L12 Mn₃Ir by PET-OMat (a learned potential that was trained on PBE), at its own relaxed structure and not DFT's => volume per atom 12.6 A^3/atom
Ti₄NiInN₂ (P6̄m2, no. 187) by r2SCAN meta-GGA => volume per atom 13.0 A^3/atom
SrPd₄P₆ (C2/c, no. 15) by r2SCAN meta-GGA => volume per atom 17.4 A^3/atom
BaSeO4 (Pnma) by r2SCAN meta-GGA => volume per atom 15.8 A^3/atom; vs lab value: volume = 15.65 Å³/atom (diffraction)
InAlO3 (R3m) by r2SCAN meta-GGA => volume per atom 10.9 A^3/atom
2H-SiC (P63mc), +0.75% biaxial strain in the (11-20) plane by r2SCAN meta-GGA => volume per atom 10.5 A^3/atom; vs lab value: unstrained SiC (P63mc): volume = 10.34 Å³/atom (diffraction)
Fe₂NiRu₅ (I4/mmm, no. 139) by r2SCAN meta-GGA => volume per atom 12.3 A^3/atom
SrCaGa (P4/nmm) by r²SCAN+D3(BJ) => volume per atom 33.1 A^3/atom